First-principles data

Crystal & Symmetry & Functional & Result & experiment \\
\hline
GeHg$_2$Te$_4$ & I$\bar{4}$2m & GLLB-SC & orientationally averaged effective hole mass (harmonic average) 0.165 m_e & GeHg2Te4 (I-4): hole mass 0.21 m_e (polycrystal, 323 K, density-of-states mass from Seebeck and Hall data) \\
AgIO$_2$Sr$_2$ & R$\bar{3}$m & DFT (PBEsol) & orientationally averaged effective hole mass (harmonic average) 0.657 m_e; Voigt–Reuss–Hill shear modulus 18.34 GPa; VRH-averaged elastic modulus E 49.00 GPa; C11 80.57 GPa; C12 39.84 GPa & - \\
LaNaO$_2$ & R3m & TASK & orientationally averaged effective hole mass (harmonic average) 1.652 m_e & - \\
AsAuSn & R3m & MS2 & orientationally averaged effective hole mass (harmonic average) 0.248 m_e & - \\